formula	symmetry	system	method	remark	result	measured
Fe-Co compound Fe₃Co₅	I4mm, tetragonal	-	DFT (r2SCAN)	-	hull distance 58 meV atom⁻¹; cohesive energy Ec 4.81 eV atom⁻¹; density of states at the Fermi level 0.72 per eV per atom; bare linear specific-heat coefficient γb 13.52 mJ/(mol K²); density 8.50 g cm⁻³	-
thulium rhodium germanide Tm₄Rh₇Ge₆	Im-3m, cubic	-	DFT (r2SCAN)	-	hull distance 0.0 meV atom⁻¹; density of states at the Fermi level 0.47 per eV per atom; bare linear specific-heat coefficient γb 18.7 mJ/(mol K²); density 10.73 g cm⁻³	-
Al₃NTe₃	P6₃/m, hexagonal	-	PET-MAD, harmonic, on a structure that the potential relaxed and DFT didn't	-	upper-to-lower edge frequency ratio of the lowest phonon band gap (machine-learning potential, 1 if no gap) 1.51; ZPE (MLIP) 47.9 meV atom⁻¹; vibrational entropy at 298 K from a machine-learning potential 212.1 J/(mol K)	-
Y-In-Sn compound YIn₂Sn	I-4m2, tetragonal	-	DFT (r2SCAN)	-	hull distance 38 meV atom⁻¹; cohesive energy Ec 3.52 eV atom⁻¹; density of states at the Fermi level 0.43 per eV per atom; bare linear specific-heat coefficient γb 4.08 mJ/(mol K²); density 7.25 g cm⁻³; ΔEf with SOC -0.475 eV atom⁻¹	-
HfGeSe	P4/nmm	-	DFT (PBEsol)	-	softest optical mode frequency at q = 0 (negative if unstable) 88.76 cm⁻¹; coefficient of linear expansion at room temperature averaged over the three principal axes 9.432 ppm/K; linear thermal expansivity normal to the c-axis at room temperature 9.287 ppm/K; c-axis coefficient of thermal expansion (CTE) at room temperature 9.722 ppm/K; Grüneisen constant γ at room temperature 1.633; heat capacity at constant pressure (300 K) 71.88 J/(mol K)	-
Pt2GaSn	P21/m	-	DFT (r2SCAN)	-	hull distance 9 meV atom⁻¹; cohesive energy Ec 5.01 eV atom⁻¹; density of states at the Fermi level 0.31 per eV per atom; bare linear specific-heat coefficient γb 2.88 mJ/(mol K²); density 13.18 g cm⁻³; ΔEf with SOC -0.615 eV atom⁻¹	-
epsilon-Cu₃Sn	Pmmn, orthorhombic	-	r2SCAN, quasi-harmonic to first order, at constant pressure, with the electrons' part, if any	-	heat capacity at constant pressure at room temperature (r2SCAN) 101.2 J/(mol K)	heat capacity 101 J/(mol K) (orthorhombic Cu3Ti type)
SrPtZn2	R3m	-	DFT (r2SCAN)	-	hull distance 16 meV atom⁻¹; cohesive energy Ec 3.22 eV atom⁻¹; density of states at the Fermi level 0.47 per eV per atom; bare linear specific-heat coefficient γb 4.44 mJ/(mol K²); density 7.64 g cm⁻³; ΔEf with SOC -0.599 eV atom⁻¹	-
Zr-Ta-Cr compound ZrTaCr₄	F-43m, cubic	-	DFT (r2SCAN)	-	hull distance 122 meV atom⁻¹; cohesive energy Ec 4.48 eV atom⁻¹; density of states at the Fermi level 0.53 per eV per atom; bare linear specific-heat coefficient γb 7.50 mJ/(mol K²); density 9.31 g cm⁻³; ΔEf with SOC 0.118 eV atom⁻¹	-
BaCu3O4	Pm-3n	-	r2SCAN+U, quasi-harmonic to first order, at constant pressure, with the electrons' part, if any	-	r2SCAN+U isobaric heat capacity at room temperature 177.6 J/(mol K)	-
Fe₀.₄₉Co₀.₂₇Al₀.₁B₀.₁₄ glass	-	-	DFT (r2SCAN)	a learned potential made the glass; some cells are partly ordered	lattice vibrational entropy at room temperature 3.08 k_B per atom; ZPVE 46.4 meV atom⁻¹	-
AgAu	Pmma	-	DFT (r2SCAN)	-	softest optical mode frequency at q = 0 (negative if unstable) 51.51 cm⁻¹; coefficient of linear expansion at room temperature averaged over the three principal axes 18.12 ppm/K; Grüneisen constant γ at room temperature 2.934; heat capacity at constant pressure (300 K) 51.64 J/(mol K); entropy at 298.15 K 92.42 J/(mol K)	Au0.5Ag0.5 (alloy, Fm-3m): linear thermal expansion coefficient 16.4 10⁻⁶/K (273 to 373 K, weighing in water at several temperatures)
Ni-Cu compound Ni₃Cu₁₃	Amm2, orthorhombic	-	DFT (r2SCAN)	-	hull distance 27 meV atom⁻¹; cohesive energy Ec 4.01 eV atom⁻¹; density of states at the Fermi level 0.45 per eV per atom; bare linear specific-heat coefficient γb 17.1 mJ/(mol K²); density 9.27 g cm⁻³	-
barium tungsten nitride Ba₂WN₃	P-1, triclinic	-	DFT (r2SCAN)	-	isochoric heat capacity CV at T = 50 K 42.6 J/(mol K); isochoric heat capacity CV at T = 100 K 76.8 J/(mol K); isochoric heat capacity CV at T = 200 K 108.0 J/(mol K); isochoric heat capacity CV at T = 298 K 123.6 J/(mol K); isochoric heat capacity CV at T = 600 K 141.0 J/(mol K); isochoric heat capacity CV at T = 1000 K 146.4 J/(mol K)	-
PdPt7Si4	I-42m	-	PBEsol+DMFT	-	Sommerfeld coefficient 6.74 mJ/(mol K²)	-
Ta2ZrMoP4	P3m1	-	PBEsol+DMFT	-	Sommerfeld coefficient 5.560 mJ/(mol K²)	-
calcium rhodium copper antimonide Ca₂Rh₄CuSb₃	P-4m2, tetragonal	-	DFT (r2SCAN)	-	hull distance 38 meV atom⁻¹; cohesive energy Ec 4.41 eV atom⁻¹; density of states at the Fermi level 0.55 per eV per atom; bare linear specific-heat coefficient γb 13.1 mJ/(mol K²); density 7.66 g cm⁻³; ΔEf with SOC -0.663 eV atom⁻¹	-
Ca-Sn compound CaSn₂	R-3m, rhombohedral	-	r2SCAN+rVV10, harmonic, at constant volume	-	harmonic heat capacity at 298 K by r2SCAN 72.3 J/(mol K)	-
hafnium zirconium vanadium nitride Hf₃Zr₂VN₆	P3m1, trigonal	-1% isotropic strain within the (0001) plane	PBEsol+DMFT	-	Sommerfeld coefficient 17.59 mJ/(mol K²)	-
Ir-Co-Pt compound Ir₂CoPt	R3m, rhombohedral	(11-20) surface plane, film thickness 4.0 Å	PBEsol+DMFT	-	Sommerfeld coefficient 52.92 mJ/(mol K²)	-
lanthanum manganese ruthenium arsenide LaMnRuAs₂	I-4m2, tetragonal	-	DFT (r2SCAN)	-	hull distance 102 meV atom⁻¹; cohesive energy Ec 4.70 eV atom⁻¹; density of states at the Fermi level 0.45 per eV per atom; bare linear specific-heat coefficient γb 5.30 mJ/(mol K²); density 7.61 g cm⁻³	-
MgZn2As2	P-3m1	-	DFT (r2SCAN)	-	vib. entropy (50 K) 21.5 J/(mol K); vib. entropy (100 K) 66.5 J/(mol K); vib. entropy (200 K) 136.5 J/(mol K); vib. entropy (298 K) 183.0 J/(mol K); vib. entropy (600 K) 268.0 J/(mol K); vib. entropy (1000 K) 331.5 J/(mol K)	-
Ti-Nb-Mo compound Ti₄Nb₄Mo₃	C2/m, monoclinic	-	DFT (r2SCAN)	-	hull distance 39 meV atom⁻¹; cohesive energy Ec 5.62 eV atom⁻¹; density of states at the Fermi level 1.16 per eV per atom; bare linear specific-heat coefficient γb 30.1 mJ/(mol K²); density 7.61 g cm⁻³	-
copper zinc aluminum telluride Cu₂ZnAlTe₄	I-42m, tetragonal	-	r2SCAN+rVV10	-	hull distance 14 meV atom⁻¹; cohesive energy Ec 3.30 eV atom⁻¹; density of states at the Fermi level 0.51 per eV per atom; bare linear specific-heat coefficient γb 9.60 mJ/(mol K²); density 5.68 g cm⁻³; ΔEf with SOC -0.330 eV atom⁻¹	-